Germanium (Ge)
Electron affinity: 1.23 eV

Zinc (Zn)
Electron affinity: no stable anion